Formula	Symmetry	Case	Method	Remark	Result	observed
SiC	-	B migration by the interstitial mechanism, 4H, charge +1	HSE06	this method missed its lab check	migration energy barrier E_m within the (0 0 1) plane 1.01 eV	-
V2RhIr5	Amm2	-	r²SCAN	-	shortest V–Ir distance 2.66 Å; shortest V–Rh distance 2.66 Å	-
C15 Al2Sc	-	-	r²SCAN	-	temperature coefficient of resistance (TCR) at 300 K 0.40 % per K; resistivity ρ at T = 77 K 1.5 μΩ cm; 8 nm wire resistivity at 300 K along the best of three axes 32 μΩ cm; 300 K current-weighted mean free path of conduction electrons 9.5 nm; Drude relaxation time at 300 K 17 fs; electronic thermal conductivity from the Wiedemann–Franz law at 300 K 45 W m-1 K-1	-
TaCrZn intermetallic	R-3m, #166	-	r²SCAN	-	atomic volume 14.4 Å³/atom	-
ScPd2Sb (scandium palladium antimonide)	Pmmn, #59	-	r²SCAN	-	EFG tensor eigenvalue V_zz for Sc 1.22 ×10²¹ V/m²; asymmetry parameter of the electric field gradient at Sc 0.81; Sc quadrupolar coupling constant C_Q (absolute value) 6.47 MHz; maximum scandium nuclear quadrupole resonance (NQR) frequency 1.29 MHz; EFG tensor eigenvalue V_zz for Pd 2.73 ×10²¹ V/m²; asymmetry parameter of the electric field gradient at Pd 0.43	-
zinc monoselenide	-	N substitutional on Se neighboring a vacant Zn site (NSe–VZn)	r²SCAN	N_Se–v_Zn can rearrange into a lower defect	metastable transition level ε(−1/−2) measured from the VBM 0.41 eV	-
Co4Ga3Ge (cobalt gallium germanide)	R3, #146	-	r²SCAN	-	crystal elongation from the Wulff construction 1.07; equilibrium crystal shape (ECS) flatness 1; average surface energy of the equilibrium crystal shape 1.621 J m⁻²; energy of formation of a 5 nm nanocrystal 0.037 eV atom⁻¹; sphericity of the Wulff shape 0.96	-
PbCPH6Br3	Pm, #6	-	r2SCAN+rVV10	-	occupation n_6s per Pb atom 2.0; VBM-referenced center of mass of the occupied Pb 6s partial DOS -7.10 eV; occupation n_6p per Pb atom 1.4; occupation n_2p per C atom 3.6; occupation n_3p per P atom 2.9; occupation n_1s per H atom 0.7	-
BaMg3Zn intermetallic	P21/m, #11	-	r²SCAN	-	ρλ figure of merit along the worst transport axis 21.8 ×10⁻¹⁶ Ω m²	-
NbRb3SeTe3	R3m, #160	+1.2% biaxial strain parallel to (0001)	PBEsol	-	lowest zone-center optical phonon frequency (negative if imaginary) 34.19 cm⁻¹	-
TiZn2Al intermetallic	P4/mmm, #123	-	r²SCAN	-	ħω_p 4.68 eV; Fermi velocity v_F (rms) 5.89 ×10⁵ m/s; ρ_0 × λ 14.3 ×10⁻¹⁶ Ω m²; minimum plasma frequency 4.23 eV; plasma frequency along the direction where it is highest 4.89 eV; ρ_0λ along the best axis 13.0 ×10⁻¹⁶ Ω m²	-
W3CsBr3Cl4	P-31c, #163	T = 300 K	r2SCAN+U+rVV10	-	size of cubic forces relative to harmonic forces in per cent for classical thermal motion 15; 100 × τ_4ph⁻¹/τ_total⁻¹ for heat-carrying modes 18; percentage of lattice thermal conductivity from wave-like tunnelling 37	-
MgZn4Te5	I-4	-	HSE06	-	E_form -0.70 eV atom⁻¹	-
C12H36Br2P4Tc	I-42m, #121	at 2 gigapascals	rVV10	-	a 9.095 Å; c-axis length 11.48 Å; calculated density 1.965 g cm⁻³; average nearest-neighbor distance 1.228 Å; shortest center-to-vertex distance in the H coordination polyhedron 1.091 Å; maximum first-shell bond length around hydrogen 1.099 Å	C12H36Br2P4Tc (I-42m) at ambient pressure: a = 9.477, c = 12.123 Å (150 K, X-ray diffraction)
Tl3Na2I3Br2	I4/mmm, #139	-	r2SCAN+rVV10	-	shortest Na–Br distance 2.77 Å; shortest Tl–Br distance 3.29 Å; shortest Tl–I distance 3.36 Å	-
CdAg2SiSe4	I-42m, #121	Se-on-Cd antisite (SeCd), defect formation energy minimized over growth conditions	r2SCAN+rVV10 with HSE06 band edges	further charges may be stable	defect formation enthalpy with the Fermi energy at midgap 0.89 eV	-
cubic cadmium selenide (110) deposited on rhombohedral lanthanum aluminate (11-20)	-	-	r2SCAN+rVV10	-	work of separation per unit area 0.744 J m⁻²; shortest nearest-neighbor distance across the interface 2.22 Å; interface dipole 0.461 eV	-
chalcopyrite copper aluminium disulphide	-	+0.5% biaxial strain parallel to (001)	r²SCAN	-	hole eff. mass (directional harmonic avg.) 0.881 m_e; total energy per atom referenced to zero strain 0.240 meV/atom; mean in-plane stress σ_∥ (positive = tensile) 0.494 GPa	unstrained CuAlS2 (I-42d): hole mass 1.1 m_e (single crystal, heavy holes, topmost valence band V1, from exciton translation mass 1.0-1.3, exciton reflectivity analysis)
AuInCrTe3	Cmcm	-	r2SCAN+rVV10	-	largest local spin moment inside an integration sphere 3.29 μB; altermagnetic stabilisation energy, min E_other − min E_AM -31 meV per magnetic atom	-
Ag6ReBr12	R-3	-	r2SCAN+rVV10	-	E_form -0.38 eV atom⁻¹	-
Fe3Si5 (iron silicide)	I4/mcm, #140	-	r²SCAN	-	magnetic moment per atom 0.00 μB per atom	-
La10Ga3Ge3	P-62m	-	r²SCAN	-	Ge quadrupolar coupling constant C_Q (absolute value) 41.6 MHz; maximum germanium nuclear quadrupole resonance (NQR) frequency 6.93 MHz	-
ScGaGe (scandium gallium germanide)	Cmcm, #63	in the ScSiGe lattice	PET-OMat-S (machine-learned potential)	-	Voigt–Reuss–Hill shear modulus 32.42 GPa; polycrystalline Young's modulus (Hill) 86.86 GPa; ν_VRH 0.340; polycrystalline longitudinal elastic wave velocity v_l 4.793 km/s; isotropic aggregate V_S 2.362 km/s; θ_D from elastic constants 302.1 K	-
strontium thioaluminate	Cccm, #66	p-type carriers	r2SCAN+SOC	-	S (300 K, doping 1e+18 cm⁻³) 646 μV/K; S (300 K, doping 1e+19 cm⁻³) 449 μV/K; S (300 K, doping 1e+20 cm⁻³) 255 μV/K; S (300 K, doping 1e+21 cm⁻³) 88 μV/K	-